crystal  symmetry  case  experiment  theory  remark  result
KCaMoCl6  P-31c  -  -  r2SCAN with spin–orbit coupling  -  magnetocrystalline anisotropy constant -0.017 MJ/m³; E_MAE -0.028 meV per magnetic atom; spin magnetization 0.13 T
rhombohedral PdPtCuAg  R3m  -  -  DFT-r2SCAN  -  ε2 at 0.5 eV excluding the intraband (Drude) term 33; ε2 at 0.75 eV excluding the intraband (Drude) term 30; ε2 at 1 eV excluding the intraband (Drude) term 27; ε2 at 1.25 eV excluding the intraband (Drude) term 24; ε2 at 1.5 eV excluding the intraband (Drude) term 21; ε2 at 2 eV excluding the intraband (Drude) term 17
orthorhombic La2Ir2Cu  Immm  iridium-193 Mössbauer spectra  -  DFT-r2SCAN  -  δIS (Ir, rel. to Ir metal) 1.66 mm/s
LiB2N2H11  P21/c  electrons  -  r2SCAN with spin–orbit coupling  -  maximum PF/τ at 300 K 14 ×10¹⁰ W/(m K² s); maximum PF/τ at 600 K 29 ×10¹⁰ W/(m K² s); maximum PF/τ at 900 K 39 ×10¹⁰ W/(m K² s)
La2O2(SeO3)  Pc  -  -  DFT-r2SCAN  -  static dielectric constant κ 15.3
Hg3OsF6  C2/m  -  -  r2SCAN+rVV10  -  DOS at EF 0.091 per eV per atom
orthorhombic SrWON2  Pca2_1  -  -  DFT-r2SCAN  -  a-axis electron effective mass 0.38 mₑ; electron effective mass along the b axis 1.1 mₑ; me*[001] 7.3 mₑ
cubic Ba2MnSnO6  Fm-3m  -  -  r2SCAN+U  -  bulk modulus K 163 GPa
diamond(110)–TaPd3 interface  -  -  -  DFT-r2SCAN  -  interface energy 4.38 J m⁻²
melt-quenched amorphous Te80Ge20  -  -  -  r2SCAN+rVV10  a learned potential made the glass  mass density (ρ) 5.435 g cm⁻³; E 19.058 GPa; mean number of nearest neighbours 2.527; bond length (mean) 2.721 Å; E_form 0.079 eV atom⁻¹
spodumene (LiAlSi2O6)  -  O vacancy defect, crystallographic site 8f, atomic coordinates (0.13, 0.27, 0.7)  -  r2SCAN with HSE06 band edges  further charges may be stable  charge-state transition level (+2/0) referenced to the VBM 3.81 eV; charge-state transition level (+2/0) under the CBM 3.73 eV
Pb3Si2B6O16  P-1  -  -  DFT-r2SCAN  -  electron occupation of the 6s subshell per lead atom 1.9; VBM-referenced center of mass of the occupied Pb 6s partial DOS -5.02 eV; electron occupation of the 6p subshell per lead atom 0.8; VBM-referenced center of mass of the occupied Pb 6p partial DOS -3.16 eV; electron occupation of the 3p subshell per silicon atom 0.9; VBM-referenced center of mass of the occupied Si 3p partial DOS -5.23 eV
NiPS3  C2/m  at 600 K  -  r2SCAN+rVV10  -  cubic anharmonic force as a percentage of the harmonic force at classical thermal displacements 21; % of heat-carrying phonon scattering from 4ph processes 8; off-diagonal contribution to lattice thermal conductivity in percent 5
trigonal YBiIrO6  P-31c  -  -  DFT-r2SCAN  -  principal EFG component Vzz at the O site 8.74 ×10²¹ V/m²; (Vxx − Vyy)/Vzz at the O site 0.33; unsigned quadrupole coupling constant (QCC) of O 5.41 MHz; highest ν_NQR(O) 1.59 MHz
L12 Fe3Ge  -  -1% uniaxial deformation along [111]  unstrained Fe3Ge (P63/mmc): volume 12.21 Å³/atom (diffraction)  DFT-HSE06  -  average volume per atom 12.7 Å³/atom
Ti7P4  C2/m  -  -  DFT-r2SCAN  -  heat of formation -1.23 eV atom⁻¹